First-principles data

Calculations on Ge3C5 in P1 with MACE-MPA-0 (machine-learned potential) yield a lowest optical phonon at the zone centre (negative if imaginary) of 111.5 cm⁻¹. With HSE, we obtain for Mo2CrMn3 in R-3m (+1% biaxial (0001) strain at constant perpendicular cell length) a lowest optical phonon at the zone centre (negative if imaginary) of 131.8 cm⁻¹. Calculations on MnCoNi4 in Pmm2 (external pressure of 20 GPa) with PET-OMat-S (machine-learned potential) yield a lowest optical phonon at the zone centre (negative if imaginary) of 126.0 cm⁻¹. When unstrained ZnS (F-43m) is measured, the refractive index is 2.364 (at 600 nm, minimum deviation in a prism). When unstrained ZnS (cubic, F-43m) is measured, the electronic permittivity is 5.13. With r²SCAN, we obtain for 4H-ZnS in P63mc (+2.25% shear strain between [1-100] and [11-20]) a lowest optical phonon at the zone centre (negative if imaginary) of 56.36 cm⁻¹, a mean electronic relative permittivity of 5.412 and a long-wavelength refractive index (mean over directions) of 2.326. Calculations on In3Al3Sb2As4 in P3m1 (-3% biaxial (11-20) strain at constant perpendicular cell length) with GGA-PBEsol yield a lowest optical phonon at the zone centre (negative if imaginary) of 25.87 cm⁻¹. Calculations on Zr5VC2N4 in P-6m2 with PET-OMAD-S (machine-learned potential) yield a lowest optical phonon at the zone centre (negative if imaginary) of 69.42 cm⁻¹. Calculations on K2AlF6 in P-3m1 with WC yield a lowest optical phonon at the zone centre (negative if imaginary) of 49.10 cm⁻¹. Calculations on manganese aluminum boride MAB phase with r²SCAN yield a lowest optical phonon at the zone centre (negative if imaginary) of 218.7 cm⁻¹. With PET-OMAD-S (machine-learned potential), we obtain for Ga5Al2P4As3 in R3m a lowest optical phonon at the zone centre (negative if imaginary) of 36.98 cm⁻¹. Calculations on HgSc2Se4 in P-42m with PET-OMat-S (machine-learned potential) yield a lowest optical phonon at the zone centre (negative if imaginary) of 24.97 cm⁻¹. With GGA-PBEsol, we obtain for magnesium nitride in P63/mmc (-2.25% (0001) biaxial strain) a lowest optical phonon at the zone centre (negative if imaginary) of 134.7 cm⁻¹. Calculations on MnNiIrPt in Pmmm (on the lattice of VNiIrPt) with HSE (remark: doubtful) yield a lowest optical phonon at the zone centre (negative if imaginary) of 125.3 cm⁻¹.